Simulation summary

PBEsol+DMFT at 600 K with a fixed double counting run on CuAl2-type dimanganese boride finished: spectral weight on magnetic ions normalised to the total at the poorer edge of the DMFT energy gap, assigned 0 if there is no gap or a broad band sets it = 0.00 %
r²SCAN+rVV10 run on amorphous Al53Mg47 oxynitride with 7% N (remark: a learned potential made the glass) finished: volumetric mass density = 2.98 g cm⁻³
r²SCAN+U run on Na2Co(PO4)F (P63/m) finished: average volume per atom = 11.6 A^3/atom; vs experimental value: Na2Co(PO4)F (Pbcn): volume = 11.75 Å³/atom (298 K, diffraction)
HSE06 run on Sr3GeO4 (Amm2) finished: calculated energy gap = 3.04 eV
r²SCAN+SOC run on MgGa3 (Pm-3m), (111) facet, t_film = 7.2 Å finished: surface energy γ = 0.57 J/m²
r²SCAN+rVV10 run on TaS4 (C2/c) (remark: without LO-TO splitting) finished: highest Γ-point phonon frequency = 525 cm-1
r2SCAN run on Zr5Si1.5Ga1.5 (P63/mcm), random solid solution finished: E_mix = -10.4 meV per atom, mixing enthalpy interaction parameter = -0.111 eV per shared site, net magnetic spin moment μ_spin = 0.00 μB per atom, crystal density = 6.31 g cm⁻³, excess volume over the linear Vegard interpolation between end members = -0.2 %
r²SCAN+rVV10 run on Rb2SrCaCl6 (P21/c) finished: distance to the convex hull = 19 meV per atom, cohesive energy per atom = 4.02 eV/atom, crystal density = 2.74 g cm⁻³
r²SCAN+U run on Sr2YbMoO6 (P21/c) finished: electron effective mass m* = 11.00 mₑ
r2SCAN run on Sr3Zn4Al4 (I-43m) (remark: metallic, and in good metals electrons carry most of the heat) finished: B/G ratio = 1.75, longitudinal elastic wave velocity (vl) = 4.61 km/s, speed of sound (transverse waves) = 2.62 km/s, average sound velocity = 2.91 km/s, Debye temperature TD = 305 K, theoretical minimum κL = 0.68 W m-1 K-1
r2SCAN run on Sc8N5 (R-3m) finished: rms atomic displacement of scandium per Cartesian direction at 298 K = 0.064 Å, rms atomic displacement of nitrogen per Cartesian direction at 298 K = 0.069 Å
r²SCAN+rVV10 run on C8H16N4O2 (P21/c) finished: VB1–VB2 splitting = 0.05 eV